Calculated properties

When IrTe2 (P-3m1) is measured, the plasma energy is 4.84 eV (roughly, in the basal plane, at 300 K, by optical reflectance, on a single crystal).
Task: estimate the DFT-r2SCAN result for iridium ditelluride [P-3m1].
Answer: ρ_ph(300 K) along the best-conducting direction (r2SCAN) 37.52 uOhm cm, maximum-to-minimum directional resistivity ratio from the r²SCAN functional 2.08, phonon-limited resistivity at 77 K from the Ziman formula (r2SCAN) 9.23 uOhm cm, temperature coefficient of the phonon-limited resistivity at 300 K in r2SCAN 0.346 % per K, r2SCAN Drude scattering time τ at 300 K 4.8 fs and unscreened plasma frequency ω_p from the r²SCAN functional 4.75 eV